| Formula | Symmetry | Case | Method | Computed band gap [eV] | measured |
|---|---|---|---|---|---|
| KW2O2Br6 | Immm | - | r2SCAN+U+rVV10 | 0.00 | - |
| chalcopyrite silver gallium selenide | - | [001], [110] shear strain component = +1.12% | r2SCAN50 | 3.88 | unstrained AgGaSe2 (I-42d): band gap = 1.83 eV |
| ZrSe2Cl12 | Fdd2 | - | r2SCAN+rVV10 | 3.21 | - |
| SrIrO3 | C2/c | - | HSE | 0.00 | SrIrO3 (Pnma): band gap = 0 eV (a metal, no gap) |
| Ti2PSe2 | R-3m | - | HISS | 0.00 | - |
| B19 TiPd | Pmma | - | r2SCAN+SOC | 0.00 | - |
| Hf3(BO3)4 | I-43d | - | HSE | 6.65 | - |
| C12H12N2S2 | P2_1 | - | HSE | 3.72 | - |
| Lu2IClBr4 | P1 | on the lattice of In2IClBr4 | rVV10 | 3.10 | - |
| Ti7MnAl24 | Pm-3m | - | r²SCAN | 0.00 | - |
| Sc2Rh4Pd2B | I4/mmm | - | HSE | 0.00 | - |
| ordered MgS0.25Te0.75 | Pmm2 | - | DD-RSH-CAM | 3.23 | - |